DFT results

Task: estimate the EAM (force field) result for cubic AgCoCuMo (F-43m).
Answer: wavenumber of the lowest-lying optical phonon at the Brillouin zone centre (negative if imaginary) 170.1 cm^-1

Q: What does r2SCAN give for hexagonal B2Nb (+1% uniaxial strain along [0001], other dimensions held)?
A: The wavenumber of the lowest-lying optical phonon at the Brillouin zone centre (negative if imaginary) is 415.6 cm^-1, the phonon resistivity ρph perpendicular to c at T = 300 K is 10.46 micro-ohm cm, the phonon-limited resistivity along the c axis at 300 K is 10.71 micro-ohm cm, the λe-ph is 0.839 and the electron mean free path (EMFP) at 300 K is 6.177 nm.
In the lab, unstrained B2Nb (C32, hexagonal, P6/mmm) shows a resistivity of 12 μΩ cm. In the lab, unstrained B2Nb (P6/mmm) shows a resistivity of 12 μΩ cm (298 K, probably sintered sample) and an electron–phonon coupling constant of 0.36 (polycrystal, by McMillan's formula, McMillan formula from calorimetric Tc and Debye temperature).

Task: estimate the PBEsol result for tetragonal Mo2N4TiZr (P4mm).
Answer: wavenumber of the lowest-lying optical phonon at the Brillouin zone centre (negative if imaginary) -133.3 cm^-1

Q: What does r2SCAN give for cubic Cs2I6Te (Fm-3m)?
A: The wavenumber of the lowest-lying optical phonon at the Brillouin zone centre (negative if imaginary) is 13.16 cm^-1.

Q: What does LDA give for tetragonal KLiTe (P4/nmm)?
A: The wavenumber of the lowest-lying optical phonon at the Brillouin zone centre (negative if imaginary) is 70.01 cm^-1.

Task: estimate the LDA result for cubic AlCu2Nb (Fm-3m).
Answer: wavenumber of the lowest-lying optical phonon at the Brillouin zone centre (negative if imaginary) 147.2 cm^-1

Q: What does PET-OMat-S (machine-learned potential) give for orthorhombic Ir2O8RuW (Cmmm)?
A: The wavenumber of the lowest-lying optical phonon at the Brillouin zone centre (negative if imaginary) is 158.8 cm^-1.

Q: What does PBE+D3(BJ) give for rhombohedral InSbSe2Te (R3m) (on the lattice of BiSbSe2Te)?
A: The wavenumber of the lowest-lying optical phonon at the Brillouin zone centre (negative if imaginary) is 37.40 cm^-1.

Task: estimate the LDA result for cubic AgMo3 (Pm-3m).
Answer: wavenumber of the lowest-lying optical phonon at the Brillouin zone centre (negative if imaginary) 162.7 cm^-1

Q: What does LDA give for rhombohedral As3Na (R-3m)?
A: The wavenumber of the lowest-lying optical phonon at the Brillouin zone centre (negative if imaginary) is -90.06 cm^-1.

Task: estimate the MACE-MPA-0 (machine-learned potential) result for cubic AgAlRhRu (F-43m).
Answer: wavenumber of the lowest-lying optical phonon at the Brillouin zone centre (negative if imaginary) 133.1 cm^-1

Task: estimate the PBEsol result for Ta3HfC4 (I4/mmm).
Answer: wavenumber of the lowest-lying optical phonon at the Brillouin zone centre (negative if imaginary) 117.6 cm^-1, phonon resistivity ρph perpendicular to c at T = 300 K 15.66 micro-ohm cm, phonon-limited resistivity along the c axis at 300 K 20.52 micro-ohm cm, λe-ph 0.648 and electron mean free path (EMFP) at 300 K 5.497 nm

Q: What does PBEsol give for rocksalt SrTe (Fm-3m) (-3% uniaxial strain along [001])?
A: The wavenumber of the lowest-lying optical phonon at the Brillouin zone centre (negative if imaginary) is 113.8 cm^-1, the orientation-averaged phonon thermal conductivity at 300 K is 10.58 W m⁻¹ K⁻¹, the basal-plane (⊥ c) lattice thermal conductivity at T = 300 K is 8.948 W m⁻¹ K⁻¹, the κL along the c axis at 300 K is 13.85 W m⁻¹ K⁻¹ and the Tr(κL)/3 at 300 K with zero isotopic mass variance is 10.90 W m⁻¹ K⁻¹.

Task: estimate the PET-MAD-S 1.6 (machine-learned potential) result for orthorhombic Ge2O8SnW (Cmm2).
Answer: wavenumber of the lowest-lying optical phonon at the Brillouin zone centre (negative if imaginary) 137.0 cm^-1

Q: What does r2SCAN give for chalcopyrite AgInS2 (I-42d) (-2% biaxial strain in the (110) plane)?
A: The wavenumber of the lowest-lying optical phonon at the Brillouin zone centre (negative if imaginary) is 27.58 cm^-1.

Task: estimate the r2SCAN result for hexagonal Ag3Cu3Sn2 (P-6m2).
Answer: wavenumber of the lowest-lying optical phonon at the Brillouin zone centre (negative if imaginary) 53.13 cm^-1

Q: What does LDA give for fluorite-type NiSi2 (at 8 GPa)?
A: The wavenumber of the lowest-lying optical phonon at the Brillouin zone centre (negative if imaginary) is 342.4 cm^-1.

Task: estimate the r2SCAN result for beta-Sn (+1.5% biaxial strain in the (001) plane).
Answer: wavenumber of the lowest-lying optical phonon at the Brillouin zone centre (negative if imaginary) 44.94 cm^-1

Q: What does PET-OMat-S (machine-learned potential) give for rhombohedral InN2Sc (R3m)?
A: The wavenumber of the lowest-lying optical phonon at the Brillouin zone centre (negative if imaginary) is 105.9 cm^-1, the orientation-averaged phonon thermal conductivity at 300 K is 62.50 W m⁻¹ K⁻¹, the basal-plane (⊥ c) lattice thermal conductivity at T = 300 K is 73.16 W m⁻¹ K⁻¹, the κL along the c axis at 300 K is 41.17 W m⁻¹ K⁻¹ and the Tr(κL)/3 at 300 K with zero isotopic mass variance is 62.82 W m⁻¹ K⁻¹.

Task: estimate the PBE+D3(BJ) result for CdZn3O4 (P-43m).
Answer: wavenumber of the lowest-lying optical phonon at the Brillouin zone centre (negative if imaginary) 98.25 cm^-1

Q: What does PBEsol+U give for LiCrAsBr (P3m1)?
A: The wavenumber of the lowest-lying optical phonon at the Brillouin zone centre (negative if imaginary) is 89.54 cm^-1.

Task: estimate the LDA result for hcp Hf (P63/mmc).
Answer: wavenumber of the lowest-lying optical phonon at the Brillouin zone centre (negative if imaginary) 72.31 cm^-1

Q: What does PBEsol give for GeSi3 (P-4m2) (+4.5% shear strain between [110] and [001])?
A: The wavenumber of the lowest-lying optical phonon at the Brillouin zone centre (negative if imaginary) is 113.2 cm^-1.

Task: estimate the r2SCAN+rVV10 result for wurtzite AlN (P63mc).
Answer: wavenumber of the lowest-lying optical phonon at the Brillouin zone centre (negative if imaginary) 249.6 cm^-1

Task: estimate the PBEsol result for Hf2TaC2N (P-3m1).
Answer: wavenumber of the lowest-lying optical phonon at the Brillouin zone centre (negative if imaginary) 107.1 cm^-1, phonon resistivity ρph perpendicular to c at T = 300 K 14.97 micro-ohm cm, phonon-limited resistivity along the c axis at 300 K 23.04 micro-ohm cm, λe-ph 0.517 and electron mean free path (EMFP) at 300 K 7.293 nm

Task: estimate the PBE result for tetragonal CuIr (P4/mmm).
Answer: wavenumber of the lowest-lying optical phonon at the Brillouin zone centre (negative if imaginary) 157.6 cm^-1

Task: estimate the SevenNet-0 (machine-learned potential) result for tetragonal BInN2 (P-4m2).
Answer: wavenumber of the lowest-lying optical phonon at the Brillouin zone centre (negative if imaginary) 155.5 cm^-1

Task: estimate the PET-OMat-S (machine-learned potential) result for tetragonal CoGa3 (P4/mmm).
Answer: wavenumber of the lowest-lying optical phonon at the Brillouin zone centre (negative if imaginary) -57.06 cm^-1

Q: What does PBE give for hcp Y (P63/mmc)?
A: The wavenumber of the lowest-lying optical phonon at the Brillouin zone centre (negative if imaginary) is 87.39 cm^-1.

Task: estimate the PET-MAD-S 1.6 (machine-learned potential) result for lonsdaleite Si (+0.75% shear strain between [1-100] and [11-20]).
Answer: wavenumber of the lowest-lying optical phonon at the Brillouin zone centre (negative if imaginary) 119.3 cm^-1, orientation-averaged phonon thermal conductivity at 300 K 130.8 W m⁻¹ K⁻¹, basal-plane (⊥ c) lattice thermal conductivity at T = 300 K 131.8 W m⁻¹ K⁻¹, κL along the c axis at 300 K 128.7 W m⁻¹ K⁻¹ and Tr(κL)/3 at 300 K with zero isotopic mass variance 140.3 W m⁻¹ K⁻¹
Experimentally, unstrained Si (Fd-3m) has a thermal conductivity of 156 W/(m K) (300 K, handbook value). Experimentally, unstrained Si (diamond, Fd-3m) has a thermal conductivity of 1.48 W/(cm K) (300 K) and a thermal conductivity of 149 W/(m K) (298 K).

Q: What does r2SCAN give for C15 Be2Ta?
A: The wavenumber of the lowest-lying optical phonon at the Brillouin zone centre (negative if imaginary) is 179.0 cm^-1, the λe-ph is 0.302 and the electron mean free path (EMFP) at 300 K is 6.050 nm.

Task: estimate the r2SCAN result for In2Ni (I4/mcm).
Answer: wavenumber of the lowest-lying optical phonon at the Brillouin zone centre (negative if imaginary) 72.11 cm^-1